DFT (r2SCAN) gives La2Pt3AgGe4 [P-4m2] a cell volume per atom of 20 Å^3/atom.

r2SCAN+rVV10 predicts that Bi2FeTe5 [C2/m, #12] has a cell volume per atom of 33 Å^3/atom.

DFT (r2SCAN) predicts that BiMg2Rb2Sb [P4mm, #99] has a cell volume per atom of 35 Å^3/atom.

DFT (r2SCAN) gives C5Nb4 [Pm, #6] (spin-paired calculation) a cell volume per atom of 11 Å^3/atom.

DFT (r2SCAN) gives BFe5Ge2 [I4/mcm, #140] a cell volume per atom of 11 Å^3/atom.

r2SCAN+rVV10 gives C6H20N2O9Pt [P-1, #2] a cell volume per atom of 8 Å^3/atom. In experiments on it, the volume is 8.39 Å³/atom (100 K, diffraction).

AM05 predicts that L12 Pt3Sn (-2% strain applied along the [111] axis) has a cell volume per atom of 16 Å^3/atom. In experiments on unstrained Pt3Sn (Pm-3m), the volume is 16.00 Å³/atom (diffraction).

r2SCAN+rVV10 predicts that KNaS2O7 [P-1] has a cell volume per atom of 13 Å^3/atom. Experimentally, it has a volume of 14.00 Å³/atom (diffraction).